Formula & Space group & System & lab value & Method & Remark & Result \\
\hline
CaBe2P2 & P-3m1 & - & - & r²SCAN & - & density 2.49 g/cm³; energy above competing phases -121 meV/atom; cohesive energy 4.16 eV/atom \\
GaBP2 & P-4m2 & - & - & LAK & - & lowest optical phonon at the zone centre (negative if imaginary) 207.6 cm⁻¹ \\
InB3N4 & P-43m & - & - & HSE06@PBE & - & computed smallest direct gap 4.690 eV \\
triclinic Br$_{6}$FeNb & P1 & - & - & r2SCAN+U & - & net moment 0.38 μB per atom \\
ReB2-type B$_{2}$Mn & P6$_{3}$/mmc & - & B2Mn (P6/mmm): volume = 7.93 Å³/atom (diffraction) & GGA-PBEsol & - & volume 7.5 Å³ per atom \\
ilmenite-type MgGeO3 & R-3 & at 8 GPa & - & GGA-PBEsol & - & change in volume -4.059 % \\
GaBPSb & P3m1 & - & - & PBEsol on HSE06 bands with spin–orbit coupling & - & electron mobility at 300 K (mean over directions) 169.0 cm²/(V s); electron mobility at 300 K (in the basal plane) 176.0 cm²/(V s); electron mobility at 300 K (along c) 155.1 cm²/(V s); electron mobility at 300 K (along the stress) 155.1 cm²/(V s); electron mobility at 300 K (across the stress, on average) 176.0 cm²/(V s); hole mobility at 300 K (mean over directions) 1834 cm²/(V s) \\
tetragonal H$_{3}$PtSr & I4/mcm & - & - & a learned potential, harmonic, on a structure that the potential relaxed and DFT didn't & - & lowest optical phonon at Γ (negative if imaginary) by a learned potential -365 cm⁻¹; highest phonon at Γ without the LO shift by a learned potential 1522 cm⁻¹; lowest phonon among the waves that double the cell (negative if imaginary) by a learned potential -113 cm⁻¹; most imaginary phonon (negative, or 0 if there is none) by a learned potential -365 cm⁻¹; top of the phonon spectrum by a learned potential 1553 cm⁻¹ \\
monoclinic F$_{4}$Lu$_{2}$O$_{3}$Zr & Cm & - & - & r²SCAN & - & density 8.16 g/cm³; cohesive energy 6.75 eV/atom \\
zircon-type O$_{4}$SmV & - & - & - & r²SCAN & 4f levels left out & computed band gap 3.36 eV \\
triclinic HMoO$_{6}$V & P1 & - & - & an optimally tuned hybrid with spin-orbit coupling & - & computed band gap 3.27 eV \\
monoclinic Cs$_{4}$Cu$_{2}$O$_{3}$ & Cc & - & - & r²SCAN & - & density 4.64 g/cm³; cohesive energy 3.22 eV/atom \\
tetragonal Br$_{5}$CsPb$_{2}$ & I4/mcm & - & - & DD-r2SCANH with spin-orbit coupling & - & excess of the least direct gap over the band gap by DD-r2SCANH 0.21 eV \\
tetragonal Ca$_{2}$N$_{2}$Ni & I4/mmm & - & - & GGA-PBE & - & density 3.57 g/cm³; energy above competing phases 9 meV/atom; cohesive energy 4.49 eV/atom \\
chalcopyrite CuAlS2 & I-42d & - & - & r2SCAN+rVV10 & - & shear modulus 38 GPa; Young's modulus 100 GPa \\
rhombohedral GaInS$_{2}$ & R3m & under biaxial strain of -2% in the (0001) plane & - & HSE06@PBE & - & computed smallest direct gap 2.145 eV \\
GaP & - & at 1.5 gigapascals & GaP (F-43m) at ambient pressure: Poisson's ratio = 0.31 (single crystal), longitudinal speed of sound = 6.32 km/s (298 K), transverse speed of sound = 3.75 km/s; GaP (cubic, F-43m) at ambient pressure: Debye temperature = 445 K (300 K); GaP (zincblende, F-43m): C44 = 70.47 GPa (single crystal, 300 K, n-type, 1-8e16 cm-3) & GGA-PBEsol & - & elastic constant C44 68.68 GPa; Poisson's ratio (Hill average) 0.255; longitudinal speed of sound in a polycrystal 6.209 km/s; transverse speed of sound in a polycrystal 3.562 km/s; elastic Debye temperature 435.8 K \\
tetragonal Al$_{2}$NiRu & P4/mmm & -0.5% strain applied along the [100] axis & - & r²SCAN & - & computed band gap 0.00 eV \\
monoclinic HNiO$_{4}$Os & Pc & - & - & r2SCAN+U & - & density 8.00 g/cm³; energy above competing phases 38 meV/atom \\
AlN & - & - & band gap = 6.09 eV (wurtzite, single crystal, 10 K, spectroscopic ellipsometry and photoluminescence) & GW (G0W0@PBE) & - & computed band gap 5.77 eV \\
Ti2VCN2 & I4mm & - & - & r²SCAN & - & resistivity times mean free path, ρλ (along c) 20.31 10⁻¹⁶ Ω m² \\
baddeleyite-type NNbO & P2$_{1}$/c & - & NNbO (P21/c): optical gap = 2.1 eV (at an unstated temperature, on a film) & HSE & - & computed least direct gap 2.92 eV; density 6.44 g/cm³; energy above competing phases -24 meV/atom \\
tetragonal CaMgPb & P4/nmm & temperature: 300 & - & scattering in proportion to the density of states in PBE with spin-orbit coupling & - & Seebeck coefficient without doping at 300 K, with scattering in proportion to the density of states 8 μV/K \\
scheelite-type CaMoO$_{4}$ & I4$_{1}$/a & - & volume = 12.99 Å³/atom (298 K, diffraction) & LDA & - & volume 12.1 Å³ per atom \\